DFT results

r²SCAN with HSE06 band edges gives Pr_i in orthorhombic perovskite InPrO3 (remark: further charges may be stable; 4f levels left out) a (+/2+) thermodynamic transition level above the valence band edge of 3.04 eV, a (+/2+) thermodynamic transition level below the conduction band edge of 1.17 eV, a (0/+) thermodynamic transition level above the valence band edge of 4.19 eV and a (0/+) thermodynamic transition level below the conduction band edge of 0.01 eV.

r2SCAN meta-GGA gives Mg3AuGa (space group C2/m) an interband contribution to ε2 at 3 eV of 8.8 and an interband contribution to ε2 at 5 eV of 2.9.

MS0 gives V_Ge[0] (site 3 of 6) in Sn2Ge6Se7Te (space group Pm) (32-atom simulation cell, with respect to the elemental phases) (remark: doubtful: it includes the strain energy of another functional's geometry) an E_form of 1.02 eV.

Stillinger-Weber (force field) gives Cd4SSeTe2 (space group R3m) a K0 of 48 GPa.

r2SCAN meta-GGA gives Ba3WO6 (space group R-3) a band gap pressure coefficient of 17.9 meV/GPa, a calculated bandgap volume deformation potential αV of -1.58 eV, a calculated change in the smallest direct energy gap per unit volumetric strain of -1.74 eV and a bulk modulus B of 87.9 GPa.

DFT-LDA predicts that Zn3SeTe2 (space group Cc) has a cell volume per atom of 25.4 Å^3/atom.

r²SCAN+rVV10 gives R-3c AlF3(01-12) on Pnnm RuP2(010) a W_sep of 0.88 J/m2, a shortest distance across the interface of 2.20 angstrom and an interfacial dipole of 1.39 eV.

r²SCAN+rVV10 and r²SCAN gives ZrGeTe3Se (space group Cmc21) an electron polaron coupling constant α of 0.332, a conduction-band polaron binding energy of 6.3 meV, an electron-polaron mass m_pol of 0.50 m_0, a valence-band Fröhlich constant of 0.366, a hole polaron binding energy of 7.0 meV and a m_pol (holes) of 0.56 m_0.

r²SCAN with HSE06 band edges predicts that Li_Mg in Li2Mg2S3O12 (space group Pbcn) (under the most favorable growth conditions for the defect) (remark: further charges may be stable) has a formation energy (charge 0, Fermi level at VBM) of 0.92 eV and a formation energy (charge -1, Fermi level at VBM) of 3.03 eV.

r2SCAN meta-GGA gives AlAg4Mg3 (space group I4/mmm) an optical dielectric constant (real part, 633 nm) of -1.9 and an ε2 at 633 nm of 24.

r²SCAN+rVV10 predicts that ZnCeRbTe3 (space group Cmcm) has a magnitude of the Zn quadrupole coupling constant of 9.61 MHz and a highest-frequency Zn NQR line of 2.81 MHz.

DD-RSH-CAM predicts that K_Ba in β-TiBa2O4 (on the 4e position, fractional coordinates 0.31, 0.16, 0.07) (remark: further charges may be stable) has a (+/2+) thermodynamic transition level above the valence band edge of 1.69 eV, a (+/2+) thermodynamic transition level below the conduction band edge of 5.61 eV, a (-/+) thermodynamic transition level above the valence band edge of 2.19 eV and a (-/+) thermodynamic transition level below the conduction band edge of 5.11 eV.

r2SCAN meta-GGA gives LaIn6Sn (space group Cmmm) an interband contribution to ε2 at 0.5 eV of 169, an interband contribution to ε2 at 0.75 eV of 78, an interband contribution to ε2 at 1 eV of 62, an interband contribution to ε2 at 1.25 eV of 49, an interband contribution to ε2 at 1.5 eV of 33 and an interband contribution to ε2 at 2 eV of 18.

r2SCAN meta-GGA predicts that HfGe (space group Cmcm) has an interband contribution to ε2 at 0.5 eV of 58, an interband contribution to ε2 at 0.75 eV of 41, an interband contribution to ε2 at 1 eV of 35, an interband contribution to ε2 at 1.25 eV of 29, an interband contribution to ε2 at 1.5 eV of 24 and an interband contribution to ε2 at 2 eV of 20.

HSE06 with spin–orbit coupling predicts that electrons in Ga2ZnTe2S2 (space group P1) has a Seebeck coefficient at 900 K and a carrier concentration of 1e+18 cm⁻³ of -602 μV/K, a Seebeck coefficient at 900 K and a carrier concentration of 1e+19 cm⁻³ of -407 μV/K, a Seebeck coefficient at 900 K and a carrier concentration of 1e+20 cm⁻³ of -232 μV/K and a Seebeck coefficient at 900 K and a carrier concentration of 1e+21 cm⁻³ of -103 μV/K.

As measured, GaN (P63mc) has a C33 of 381 GPa (wurtzite, single crystal, GaN substrate), a C44 of 105 GPa (wurtzite, single crystal, bulk) and a C66 of 123 GPa (give or take 10). HSE06 hybrid DFT predicts that wurtzite GaN (space group P63mc) has an elastic stiffness coefficient c33 of 401 GPa, an elastic stiffness coefficient c44 of 100 GPa and an elastic stiffness coefficient c66 of 117 GPa.